Reported measurements

Task: give the experimental result for HgSe (α, zincblende, F-43m, Z = 4).
Answer: cell volume 225.5 Å³, or 28.19 Å³ per atom

Task: give the experimental result for DyCrWO6 (polar orthorhombic, ordered Cr/W, Pna21, Z = 4, powder, 300 K, Pna2_1 setting, diffraction).
Answer: cell volume 412.8 Å³, or 11.47 Å³ per atom